Li4MgSb2 (R-3m)
functional: r2SCAN+rVV10
modulus of rigidity (G): 24 GPa
Young modulus: 58 GPa

Ag2PuBr6 (silver plutonium bromide) (#14)
functional: r2SCAN+rVV10
VBM-referenced center of mass of the occupied Br 4p partial DOS: -2.58 eV

HgAs2O6(10-12) (#162)
functional: DFT (r2SCAN)
surface ionisation energy: 7.6 eV

KGdMo2O8 (potassium gadolinium molybdenum oxide) (#2)
functional: DFT (r2SCAN)
B/G: 1.86
longitudinal sound velocity v_L: 4.23 km s⁻¹
speed of sound (transverse waves): 2.37 km s⁻¹
average acoustic velocity: 2.63 km s⁻¹
Θ_D: 322 K
lower limit of lattice thermal conductivity: 0.84 W m⁻¹ K⁻¹

junction between In0.375Al0.5625Ga0.0625P and GaAs, coherently strained to (001)-oriented Al0.3125Ga0.6875As
functional: HSE06+SOC
valence band step from GaAs to In0.375Al0.5625Ga0.0625P: -0.768 eV
theoretical bandgap of In0.375Al0.5625Ga0.0625P: 2.124 eV
theoretical bandgap of GaAs: 1.293 eV

SrBi2O4(100)/BaHfN2(001) stack
functional: r2SCAN+rVV10
work of separation (WoS): 0.39 J/m2
minimum interfacial distance: 3.11 angstrom
interfacial dipole: 0.02 eV

β-Ga2O3, As_i center
functional: r2SCAN, against HSE06's band edges
defect donor level below the conduction band edge: 1.15 eV
depth of the defect's deepest level from the nearer band edge: 1.85 eV

Mg4Te3S(100) (#31), Mg-terminated, with 2 Te beneath, from the bulk band edges
functional: r2SCAN+rVV10
surface ionisation energy: 6.3 eV

YAu2Si2 (yttrium gold silicide) (#129)
functional: DFT (r2SCAN)
EFG V_zz (Y): 3.00 ×10²¹ V/m²
quadrupole asymmetry parameter for yttrium: 0.00

TaMo5N9 (tantalum molybdenum nitride) (#8), (131) surface plane
functional: DFT (r2SCAN)
surface energy per unit area: 2.1 J/m2

In7N2P4As (#160), -2.25% uniaxial strain along [11-20]
functional: PET-MAD-S 1.6 (machine-learned potential)
mean atomic volume: 23 Å^3/atom

rutile MgF2 (P42/mnm)
functional: DFT (r2SCAN)
remark: without LO-TO splitting
top zone-centre optical mode: 517 cm-1
measured: highest zone-centre phonon = 515 cm⁻¹ (polarized Raman scattering at room temperature)

Ba6CeO8 (Fm-3m)
functional: DFT (r2SCAN)
one-dimensional rms displacement of Ba atoms at 298 K: 0.107 angstrom
one-dimensional rms displacement of Ce atoms at 298 K: 0.069 angstrom
one-dimensional rms displacement of O atoms at 298 K: 0.106 angstrom

LiMoIn26P26 (R3m)
functional: r2SCAN+rVV10
maximum local magnetic moment: 2.44 Bohr magnetons
volume magnetization μ_0M: 0.00 T
min(E_non-FM) − E_FM: -86 meV per magnetic atom

Ti2CN4 (P-3m1)
functional: hybrid DFT (HSE06)
theoretical electronic band gap: 1.8 eV

BaGa4O7 (barium gallium oxide) (#15)
functional: DFT (r2SCAN)
Fröhlich α (electrons): 2.25
E_b (electron polaron): 113 meV
polaron mass for electrons: 0.58 m_e
Fröhlich α (holes): 8.78
averaged LO-phonon energy E_LO: 49 meV